DFT results

Task: estimate the HSE06 result for GdYO3 (space group Pnma).
Answer: high-frequency dielectric constant ε_∞ 3.94, n 1.98, double refraction 0.051, reflectivity below the band gap 0.109 and α_e 8.62 Å³ per formula unit

Q: What does r2SCAN give for LaPdSbO6 (space group P312)?
A: The high-frequency dielectric constant ε_∞ is 4.96, the ε_0 − ε_∞ is 9.52, the n is 2.23, the double refraction is 0.269, the reflectivity below the band gap is 0.145 and the α_e is 16.9 Å³ per formula unit.

Q: What does HSE06 give for CaAsS3 (space group P21/c)?
A: The high-frequency dielectric constant ε_∞ is 5.17, the n is 2.27, the double refraction is 0.054, the reflectivity below the band gap is 0.151 and the α_e is 16.3 Å³ per formula unit.

Q: What does HSE06 give for In2GaAlTe4 (space group C2)?
A: The high-frequency dielectric constant ε_∞ is 13.3, the n is 3.65, the double refraction is 1.026, the reflectivity below the band gap is 0.325 and the α_e is 49.9 Å³ per formula unit.

Task: estimate the r2SCAN result for ErS2 (space group P21/c).
Answer: high-frequency dielectric constant ε_∞ 8.90, ε_0 − ε_∞ 12.6, n 2.98, double refraction 0.585, reflectivity below the band gap 0.248 and α_e 10.1 Å³ per formula unit

Task: estimate the r²SCAN and r²SCAN+rVV10 result for NaTPB (space group I-42m) (remark: has imaginary modes).
Answer: high-frequency dielectric constant ε_∞ 2.79, ε_0 − ε_∞ 0.74, n 1.67, double refraction 0.065, reflectivity below the band gap 0.063 and α_e 40.9 Å³ per formula unit

Q: What does HSE06 give for RuBi4I2 (space group I4/m)?
A: The high-frequency dielectric constant ε_∞ is 10.8, the n is 3.28, the double refraction is 0.032, the reflectivity below the band gap is 0.284 and the α_e is 43.8 Å³ per formula unit.

Task: estimate the HSE06 result for K2SnSe3 (space group P-1).
Answer: high-frequency dielectric constant ε_∞ 4.20, n 2.05, double refraction 0.141, reflectivity below the band gap 0.119 and α_e 24.0 Å³ per formula unit

Q: What does r2SCAN give for zinc orthostannate (space group Cmmm)?
A: The high-frequency dielectric constant ε_∞ is 4.32, the ε_0 − ε_∞ is 15.6, the n is 2.08, the double refraction is 0.051, the reflectivity below the band gap is 0.123 and the α_e is 10.3 Å³ per formula unit.
In the lab, Zn2SnO4 (Fd-3m) shows an electronic permittivity of 4.06 (film, optical reflectance) and a refractive index of 2.

Task: estimate the HSE06 result for calcium thiogallate (space group Fddd).
Answer: high-frequency dielectric constant ε_∞ 5.00, n 2.24, double refraction 0.221, reflectivity below the band gap 0.146 and α_e 21.1 Å³ per formula unit

Q: What does HSE06 give for TlAgTeO3 (space group Iba2)?
A: The high-frequency dielectric constant ε_∞ is 5.04, the n is 2.24, the double refraction is 0.040, the reflectivity below the band gap is 0.147 and the α_e is 14.3 Å³ per formula unit.

Task: estimate the HSE06 result for potassium metaborate (space group R-3c).
Answer: high-frequency dielectric constant ε_∞ 2.27, n 1.51, double refraction 0.103, reflectivity below the band gap 0.041 and α_e 4.03 Å³ per formula unit
As measured, KBO2 (R-3c) has a refractive index of 1.526 (hexagonal, at 589 nm, in the basal plane).

Task: estimate the r2SCAN result for Zr3SiO8 (space group I-42m).
Answer: high-frequency dielectric constant ε_∞ 4.62, lowest optical phonon frequency at Γ 131 1/cm, frequency of the highest optical mode at the Γ point (LO–TO splitting included) 926 1/cm and mean infrared-active phonon frequency 201 1/cm

Q: What does r²SCAN and r²SCAN+rVV10 give for BaCa2P2 (space group P-3m1)?
A: The high-frequency dielectric constant ε_∞ is 6.10, the ε_0 − ε_∞ is 7.73, the n is 2.47, the double refraction is 0.049, the reflectivity below the band gap is 0.179 and the α_e is 23.0 Å³ per formula unit.

Task: estimate the r²SCAN and HSE06 result for copper(II) hydrogen phosphate (space group R-3).
Answer: high-frequency dielectric constant ε_∞ 2.59, ε_0 − ε_∞ 2.18, n 1.61, double refraction 0.026, reflectivity below the band gap 0.054 and α_e 6.81 Å³ per formula unit

Task: estimate the HSE06 result for LiCu2O2 (space group Pnma).
Answer: high-frequency dielectric constant ε_∞ 5.32, n 2.31, double refraction 0.410, reflectivity below the band gap 0.156 and α_e 7.05 Å³ per formula unit